{"compound": "Ba3Ce2O5Cl2", "space_group": "I4/mmm", "method": "DFT-HSE06", "calculated smallest direct band-gap energy E_g,dir [eV]": 1.45}
{"compound": "AgMg2AlS4", "space_group": "I-42m", "method": "DFT-HSE06", "calculated smallest direct band-gap energy E_g,dir [eV]": 3.78, "calculated band gap including spin-orbit coupling [eV]": 3.56}
{"compound": "Tl2HgReCl8", "space_group": "P-1", "method": "DFT-HSE06", "calculated smallest direct band-gap energy E_g,dir [eV]": 2.85}
{"compound": "KLa5C2Cl10", "space_group": "P21/c", "method": "DFT-HSE06", "calculated smallest direct band-gap energy E_g,dir [eV]": 2.85, "calculated band gap including spin-orbit coupling [eV]": 2.84}
{"compound": "Zn2GeSiN4", "space_group": "I-4", "method": "DFT-r2SCAN", "calculated smallest direct band-gap energy E_g,dir [eV]": 3.02}
{"compound": "Li2PbCeBr8", "space_group": "P-1", "method": "DFT-HSE06", "calculated smallest direct band-gap energy E_g,dir [eV]": 1.85, "calculated band gap including spin-orbit coupling [eV]": 1.64, "calculated direct band gap with SOC [eV]": 1.68}
{"compound": "SrCe3Ti4O12", "space_group": "Pm", "method": "DFT-HSE06", "calculated smallest direct band-gap energy E_g,dir [eV]": 0.55}
{"compound": "Hg3BeS4", "space_group": "I-42m", "method": "DFT-HSE06", "calculated smallest direct band-gap energy E_g,dir [eV]": 1.41}
{"compound": "LaTaRh2Sb2", "space_group": "Pmn21", "method": "DFT-HSE06", "calculated smallest direct band-gap energy E_g,dir [eV]": 1.13, "calculated band gap including spin-orbit coupling [eV]": 0.91, "calculated direct band gap with SOC [eV]": 1.10}
{"compound": "Cs2AgSrF6", "space_group": "I4/mmm", "method": "DFT-r2SCAN", "calculated smallest direct band-gap energy E_g,dir [eV]": 0.86}
{"compound": "Fr6PoO6", "space_group": "R-3", "method": "DFT-HSE06", "calculated smallest direct band-gap energy E_g,dir [eV]": 2.39, "calculated band gap including spin-orbit coupling [eV]": 2.38, "calculated direct band gap with SOC [eV]": 2.38}
{"compound": "B3 AlP", "method": "AM05", "calculated smallest direct band-gap energy E_g,dir [eV]": 3.20, "measured": "smallest direct gap = 3.62 eV (experimental value from Madelung's handbook)"}
{"compound": "PaPuMoO6", "space_group": "P-31c", "method": "DFT-HSE06", "calculated smallest direct band-gap energy E_g,dir [eV]": 1.02}
{"compound": "C4H10N10O8P2Zn3", "space_group": "C2/c", "method": "DFT-HSE06", "calculated smallest direct band-gap energy E_g,dir [eV]": 5.53, "calculated band gap including spin-orbit coupling [eV]": 5.53}
{"compound": "KPuP2S7", "space_group": "P21/c", "method": "DFT-r2SCAN", "calculated smallest direct band-gap energy E_g,dir [eV]": 0.94, "calculated band gap including spin-orbit coupling [eV]": 0.81}
{"compound": "Cs4NiP2S8", "space_group": "P-1", "method": "DFT-HSE06", "calculated smallest direct band-gap energy E_g,dir [eV]": 3.19, "calculated band gap including spin-orbit coupling [eV]": 3.10}
{"compound": "Zn5Se4S", "space_group": "P3m1", "method": "DFT-HSE06", "calculated smallest direct band-gap energy E_g,dir [eV]": 2.47, "calculated band gap including spin-orbit coupling [eV]": 2.33, "calculated direct band gap with SOC [eV]": 2.33, "measured": "ZnS0.2Se0.8 (P63mc): band gap = 2.84 eV (nanostructure, UV-vis absorption edge)"}
{"compound": "LaInS3", "space_group": "P21/m", "method": "DFT-HSE06", "calculated smallest direct band-gap energy E_g,dir [eV]": 2.94, "calculated band gap including spin-orbit coupling [eV]": 2.81}
{"compound": "spinel CdIn2Se4", "space_group": "Fd-3m", "method": "DFT-HSE06", "calculated smallest direct band-gap energy E_g,dir [eV]": 1.28, "calculated band gap including spin-orbit coupling [eV]": 1.08, "measured": "CdIn2Se4 (α, P-42m): smallest direct gap = 1.73 eV (absorption edge), band gap = 1.55 eV (indirect, photoconductivity)"}
{"compound": "GaV2O6", "space_group": "Cm", "method": "DFT-HSE06", "calculated smallest direct band-gap energy E_g,dir [eV]": 1.93}
{"compound": "LiFeGeO4", "space_group": "Imma", "method": "DFT-HSE06", "calculated smallest direct band-gap energy E_g,dir [eV]": 2.95}
{"compound": "Y4Al2O9", "space_group": "P21/c", "method": "DFT-r2SCAN", "calculated smallest direct band-gap energy E_g,dir [eV]": 5.23}
{"compound": "GaAl3N4", "space_group": "Cm", "method": "DFT-r2SCAN", "calculated smallest direct band-gap energy E_g,dir [eV]": 4.10, "measured": "Al0.75Ga0.25N (alloy, wurtzite, P63mc): band gap = 5.25 eV (film, 300 K, deep-UV photoluminescence)"}
{"compound": "Sr2SeS", "space_group": "R-3m", "method": "DFT-HSE06", "calculated smallest direct band-gap energy E_g,dir [eV]": 3.76, "ρ_calc [g/cm^3]": 4.08, "formation energy with respect to competing phases [meV/atom]": 6}
{"compound": "TbHoO2(CN2)", "space_group": "P3m1", "method": "DFT-r2SCAN", "remark": "4f levels left out", "calculated smallest direct band-gap energy E_g,dir [eV]": 4.34}
{"compound": "CdCoGe2O6", "space_group": "C2/c", "method": "r2SCAN+U", "calculated smallest direct band-gap energy E_g,dir [eV]": 1.74}
{"compound": "K2SeS5", "space_group": "P1", "method": "r2SCAN+rVV10", "calculated smallest direct band-gap energy E_g,dir [eV]": 1.63}
{"compound": "Pb7Bi4Se13", "space_group": "C2/m", "system": "on the r2SCAN+rVV10 structure", "method": "r2SCAN0", "calculated smallest direct band-gap energy E_g,dir [eV]": 1.72, "measured": "band gap = 0.29 eV (monoclinic)"}
{"compound": "Lu3Sb5O12", "space_group": "I-43m", "method": "DFT-HSE06", "calculated smallest direct band-gap energy E_g,dir [eV]": 4.24}
{"compound": "SiSe", "space_group": "P21/c", "method": "DFT-HSE06", "calculated smallest direct band-gap energy E_g,dir [eV]": 1.00}
{"compound": "Ba3Cr2O8", "space_group": "R-3m", "method": "r2SCAN0", "calculated smallest direct band-gap energy E_g,dir [eV]": 3.31}
{"compound": "C2H3CuN4S", "space_group": "P21/c", "method": "DFT-HSE06", "calculated smallest direct band-gap energy E_g,dir [eV]": 3.73, "calculated band gap including spin-orbit coupling [eV]": 3.62}